DFT results

Ge3Sn6C in R3m, at 6 GPa by DFT (LDA) -> mean atomic volume 24 Å^3/atom
strontium magnesium oxide SrMgO4 in C2, ε_biax = +0.5% in the (100) plane by MACE-MPA-0 (machine-learned potential) -> mean atomic volume 13 Å^3/atom
AlBN2 in R3m by PET-OMAD-S (machine-learned potential) -> mean atomic volume 8 Å^3/atom
gamma-Na2MoO4 by DFT-HSE06 -> mean atomic volume 15 Å^3/atom; vs lab value: Na2MoO4 (Fd-3m): volume = 13.50 Å³/atom (298 K, diffraction)
ordered AlAs0.75Sb0.25 in R3m, +1% uniaxial strain parallel to [0001] by N12 -> mean atomic volume 24 Å^3/atom
intermetallic Ti4IrAu in P4/mmm by r2SCAN+SOC -> mean atomic volume 16 Å^3/atom
ZnCN2 in I-42d, at 4 GPa by DFT-HSE06 -> mean atomic volume 13 Å^3/atom; vs lab value: ZnCN2 (I-42d) at ambient pressure: volume = 13.16 Å³/atom (293 K, diffraction)
CsPdRhF6 in Imma by DFT-r2SCAN -> mean atomic volume 17 Å^3/atom
rubidium beryllium niobium oxide RbBeNbO4 in Pna21 by DFT-r2SCAN -> mean atomic volume 16 Å^3/atom
PbSbF7 in P-1 by r2SCAN+rVV10 -> mean atomic volume 14 Å^3/atom
lanthanum boride La7B in P63/mmc by DFT-r2SCAN -> mean atomic volume 36 Å^3/atom
NaAsSe2 in R3m by DFT-PBEsol -> mean atomic volume 23 Å^3/atom; vs lab value: NaAsSe2 (Pc): volume = 25.47 Å³/atom (100 K, diffraction)
Sc6As5S in C2/m by DFT-r2SCAN -> mean atomic volume 20 Å^3/atom
NiP2Se6 in C2 by r2SCAN+rVV10 -> mean atomic volume 23 Å^3/atom
K3Al2GaSb3H3 in Cm by DFT (LDA) -> mean atomic volume 24 Å^3/atom
ordered Hf0.5Ti0.5TaO4 in P2/m, at 2.5 gigapascals by PET-OMat-S (machine-learned potential) -> mean atomic volume 12 Å^3/atom
karelianite (V2O3), +1.6% uniaxial strain parallel to [0001] by DFT-HSE06 -> mean atomic volume 10 Å^3/atom; vs lab value: unstrained V2O3 (R-3c): volume = 9.91 Å³/atom (diffraction)
rubidium chromium sulfide RbCrS2 in R3m, ε_biax = +2% in the (10-10) plane by PBEsol0 -> mean atomic volume 21 Å^3/atom
LiPb2GaBr6 in R3 by r2SCAN+rVV10 -> mean atomic volume 32 Å^3/atom
Ba3SrTaNbS9 in P3m1 by MACE-MPA-0 (machine-learned potential) -> mean atomic volume 28 Å^3/atom
NaBa2SbO in P4/mmm by DFT-r2SCAN -> mean atomic volume 29 Å^3/atom
RuCo2Ag in P3m1, at 6 GPa by OFR2 -> mean atomic volume 13 Å^3/atom
ordered Mg0.8Zn0.2O in R-3m, ε_biax = -0.8% in the (0001) plane by rigid-ion Morse (force field) -> mean atomic volume 9 Å^3/atom
intermetallic PtCu6 in R-3 by PET-OMat-S (machine-learned potential) -> mean atomic volume 12 Å^3/atom
cerium nickel carbide CeNiC2 in Amm2 by RPBE -> mean atomic volume 13 Å^3/atom
Pt2SbTe3 in P-3m1 by r2SCAN+rVV10 -> mean atomic volume 24 Å^3/atom
KYHg2F8 in Pmmm by DFT-r2SCAN -> mean atomic volume 15 Å^3/atom
ordered AlAs0.5Sb0.5 in Pmm2 by DFT-PBEsol -> mean atomic volume 26 Å^3/atom
ordered Na1.5Li0.5ZnH4 in P-3m1 by DFT-r2SCAN -> mean atomic volume 11 Å^3/atom
MgZnO2 in P4/mmm, 3 + 3 superlattice by PET-OMat-S (machine-learned potential) -> mean atomic volume 10 Å^3/atom
Sb3O4F in P2/c by r2SCAN+rVV10 -> mean atomic volume 16 Å^3/atom
manganese nitride Mn3N in P-6m2 by DFT-HSE06 -> mean atomic volume 9 Å^3/atom